DFT results

PBEsol gives scheelite-type BaMoO4 (I41/a) (at 12 GPa) an elastic constant C33 of 117.3 GPa, an elastic constant C44 of 30.67 GPa, a Poisson's ratio (Hill average) of 0.407, a longitudinal speed of sound in a polycrystal of 4.914 km/s, a transverse speed of sound in a polycrystal of 1.946 km/s and an elastic Debye temperature of 271.2 K. When BaMoO4 (I41/a) at ambient pressure is measured, the Debye temperature is 295 K (calorimetric, relaxation calorimetry at very low temperatures). PBEsol predicts that beryllium (P6_3/mmc, hexagonal) (remark: doubtful) has a resistivity from phonons at 300 K (in the basal plane) of 3.201 μΩ cm. Experiment gives it a resistivity of 3.21 μΩ cm (in the basal plane, 293 K, critical evaluation of published data). LDA predicts that ScInAlN3 (P3m1) has a lowest optical phonon at the zone centre (negative if imaginary) of 135.2 cm⁻¹, a mean electronic relative permittivity of 8.077, a long-wavelength refractive index (mean over directions) of 2.842 and a birefringence (extraordinary less ordinary index) of -0.016. MACE-MPA-0 (machine-learned potential) gives W3Pd2Si4 (C2/m, monoclinic) a lowest optical phonon at the zone centre (negative if imaginary) of 57.47 cm⁻¹. PBEsol predicts that AlB2-type niobium diboride (P6/mmm, hexagonal) (external pressure of 6 GPa) (remark: without LO-TO splitting) has a top optical phonon of 840 cm⁻¹. r²SCAN+D4 predicts that NbSiS2Br6 (P-1, triclinic) has a volume of 31 Å³ per atom. r²SCAN+rVV10 gives the (100) surface plane of ZrPdBi (F-43m, cubic) (another termination) a surface energy of 1.2 J/m². r²SCAN+rVV10 predicts that In3SBr7 (P3m1, trigonal) has a volume of 29 Å³ per atom.